Mg3NiO4 (Cmmm)
functional: r2SCAN+U
C_V at 50 K: 5.6 J/(mol K)
C_V at 100 K: 37.6 J/(mol K)
C_V at 200 K: 111.2 J/(mol K)
C_V at 298 K: 149.6 J/(mol K)
C_V at 600 K: 184.8 J/(mol K)
C_V at 1000 K: 194.4 J/(mol K)

EuFe4Al8 (I4/mmm)
functional: DFT-r2SCAN
C_V at 50 K: 38 J/(mol K)
C_V at 100 K: 140 J/(mol K)
C_V at 200 K: 252 J/(mol K)
C_V at 298 K: 289 J/(mol K)
C_V at 600 K: 315 J/(mol K)
C_V at 1000 K: 321 J/(mol K)

ordered W0.5Mo0.5Te1.5Se0.5 (P3m1)
functional: r2SCAN+rVV10
C_V at 50 K: 22.2 J/(mol K)
C_V at 100 K: 48.3 J/(mol K)
C_V at 200 K: 66.0 J/(mol K)
C_V at 298 K: 70.5 J/(mol K)
C_V at 600 K: 73.8 J/(mol K)
C_V at 1000 K: 74.4 J/(mol K)

AuBe5-type HfNi5
functional: DFT-r2SCAN
C_V at 50 K: 36.6 J/(mol K)
C_V at 100 K: 87.6 J/(mol K)
C_V at 200 K: 126.6 J/(mol K)
C_V at 298 K: 138.6 J/(mol K)
C_V at 600 K: 146.4 J/(mol K)
C_V at 1000 K: 148.8 J/(mol K)

AgFeO2 (C2/c)
functional: r2SCAN+U
C_V at 50 K: 17.2 J/(mol K)
C_V at 100 K: 38.4 J/(mol K)
C_V at 200 K: 68.0 J/(mol K)
C_V at 298 K: 82.0 J/(mol K)
C_V at 600 K: 94.8 J/(mol K)
C_V at 1000 K: 98.0 J/(mol K)

CaMn7O12 (Im-3)
functional: r2SCAN+U
C_V at 50 K: 44 J/(mol K)
C_V at 100 K: 142 J/(mol K)
C_V at 200 K: 308 J/(mol K)
C_V at 298 K: 390 J/(mol K)
C_V at 600 K: 468 J/(mol K)
C_V at 1000 K: 488 J/(mol K)

langbeinite-type Rb2Cd2(SO4)3
functional: DFT-r2SCAN
C_V at 50 K: 122 J/(mol K)
C_V at 100 K: 200 J/(mol K)
C_V at 200 K: 276 J/(mol K)
C_V at 298 K: 329 J/(mol K)
C_V at 600 K: 414 J/(mol K)
C_V at 1000 K: 448 J/(mol K)

KCaVO4 (Cmcm)
functional: DFT-r2SCAN
C_V at 50 K: 25.9 J/(mol K)
C_V at 100 K: 68.6 J/(mol K)
C_V at 200 K: 114.1 J/(mol K)
C_V at 298 K: 135.8 J/(mol K)
C_V at 600 K: 161.0 J/(mol K)
C_V at 1000 K: 169.4 J/(mol K)

RbBO2 (R-3c)
functional: DFT-r2SCAN
C_V at 50 K: 24.0 J/(mol K)
C_V at 100 K: 40.8 J/(mol K)
C_V at 200 K: 55.6 J/(mol K)
C_V at 298 K: 66.0 J/(mol K)
C_V at 600 K: 84.4 J/(mol K)
C_V at 1000 K: 92.8 J/(mol K)
expt.: heat capacity 74.1 J/(mol K) (298 K)

Hf4CN3 (Pm-3m)
functional: DFT-r2SCAN
C_V at 50 K: 32.0 J/(mol K)
C_V at 100 K: 75.2 J/(mol K)
C_V at 200 K: 126.4 J/(mol K)
C_V at 298 K: 156.8 J/(mol K)
C_V at 600 K: 186.4 J/(mol K)
C_V at 1000 K: 194.4 J/(mol K)

Co(O2)F2 (P2/c)
functional: r2SCAN+U+rVV10
C_V at 50 K: 37.5 J/(mol K)
C_V at 100 K: 64.0 J/(mol K)
C_V at 200 K: 93.0 J/(mol K)
C_V at 298 K: 104.5 J/(mol K)
C_V at 600 K: 116.0 J/(mol K)
C_V at 1000 K: 120.5 J/(mol K)

SrAl2C2 (P-3m1)
functional: DFT-r2SCAN
C_V at 50 K: 10.5 J/(mol K)
C_V at 100 K: 32.0 J/(mol K)
C_V at 200 K: 70.5 J/(mol K)
C_V at 298 K: 93.0 J/(mol K)
C_V at 600 K: 115.0 J/(mol K)
C_V at 1000 K: 121.0 J/(mol K)

BaSr2In6O12 (P-6)
functional: DFT-r2SCAN
C_V at 50 K: 80 J/(mol K)
C_V at 100 K: 202 J/(mol K)
C_V at 200 K: 361 J/(mol K)
C_V at 298 K: 435 J/(mol K)
C_V at 600 K: 498 J/(mol K)
C_V at 1000 K: 514 J/(mol K)

In2Se3 (Cc)
functional: r2SCAN+rVV10
C_V at 50 K: 53.5 J/(mol K)
C_V at 100 K: 90.0 J/(mol K)
C_V at 200 K: 113.5 J/(mol K)
C_V at 298 K: 119.5 J/(mol K)
C_V at 600 K: 123.5 J/(mol K)
C_V at 1000 K: 124.0 J/(mol K)
expt.: In2Se3 (phase not stated): heat capacity 126 J/(mol K)

YCuMnTe3 (Cmcm)
functional: r2SCAN+rVV10
C_V at 50 K: 70.2 J/(mol K)
C_V at 100 K: 117.6 J/(mol K)
C_V at 200 K: 140.4 J/(mol K)
C_V at 298 K: 145.2 J/(mol K)
C_V at 600 K: 148.8 J/(mol K)
C_V at 1000 K: 149.4 J/(mol K)

BaAg2ZrS4 (I222)
functional: r2SCAN+rVV10
C_V at 50 K: 82.4 J/(mol K)
C_V at 100 K: 131.2 J/(mol K)
C_V at 200 K: 172.0 J/(mol K)
C_V at 298 K: 185.6 J/(mol K)
C_V at 600 K: 196.0 J/(mol K)
C_V at 1000 K: 198.4 J/(mol K)

Mn3AlB4 (Pmmm)
functional: DFT-r2SCAN
C_V at 50 K: 8.0 J/(mol K)
C_V at 100 K: 44.0 J/(mol K)
C_V at 200 K: 104.0 J/(mol K)
C_V at 298 K: 139.2 J/(mol K)
C_V at 600 K: 179.2 J/(mol K)
C_V at 1000 K: 192.0 J/(mol K)

normal spinel ZnFe2O4
functional: r2SCAN+U
C_V at 50 K: 14.7 J/(mol K)
C_V at 100 K: 49.0 J/(mol K)
C_V at 200 K: 106.4 J/(mol K)
C_V at 298 K: 135.1 J/(mol K)
C_V at 600 K: 163.1 J/(mol K)
C_V at 1000 K: 170.1 J/(mol K)
expt.: heat capacity 138 J/(mol K) (powder, 298.15 K, adiabatic calorimetry)

KNaLaNbO5 (P4/nmm)
functional: DFT-r2SCAN
C_V at 50 K: 39.6 J/(mol K)
C_V at 100 K: 92.7 J/(mol K)
C_V at 200 K: 153.9 J/(mol K)
C_V at 298 K: 182.7 J/(mol K)
C_V at 600 K: 211.5 J/(mol K)
C_V at 1000 K: 219.6 J/(mol K)

epsilon-Zn(OH)2
functional: DFT-r2SCAN
C_V at 50 K: 13.5 J/(mol K)
C_V at 100 K: 30.0 J/(mol K)
C_V at 200 K: 53.0 J/(mol K)
C_V at 298 K: 68.5 J/(mol K)
C_V at 600 K: 92.5 J/(mol K)
C_V at 1000 K: 104.5 J/(mol K)
expt.: heat capacity 17.3 cal/(mol K) (ε, 298.15 K)

Mg3In (P6_3/mmc)
functional: DFT-r2SCAN
C_V at 50 K: 31.2 J/(mol K)
C_V at 100 K: 66.0 J/(mol K)
C_V at 200 K: 88.8 J/(mol K)
C_V at 298 K: 94.4 J/(mol K)
C_V at 600 K: 98.4 J/(mol K)
C_V at 1000 K: 99.2 J/(mol K)

RbGeIO6 (P312)
functional: DFT-r2SCAN
C_V at 50 K: 33.3 J/(mol K)
C_V at 100 K: 68.4 J/(mol K)
C_V at 200 K: 125.1 J/(mol K)
C_V at 298 K: 162.9 J/(mol K)
C_V at 600 K: 204.3 J/(mol K)
C_V at 1000 K: 216.9 J/(mol K)

Ca3MoO6 (P2_1/c)
functional: DFT-r2SCAN
C_V at 50 K: 28 J/(mol K)
C_V at 100 K: 83 J/(mol K)
C_V at 200 K: 159 J/(mol K)
C_V at 298 K: 197 J/(mol K)
C_V at 600 K: 233 J/(mol K)
C_V at 1000 K: 243 J/(mol K)

Na3Ga(HPO4)(PO4)(OH) (C2/m)
functional: DFT-r2SCAN
C_V at 50 K: 46 J/(mol K)
C_V at 100 K: 121 J/(mol K)
C_V at 200 K: 216 J/(mol K)
C_V at 298 K: 274 J/(mol K)
C_V at 600 K: 355 J/(mol K)
C_V at 1000 K: 389 J/(mol K)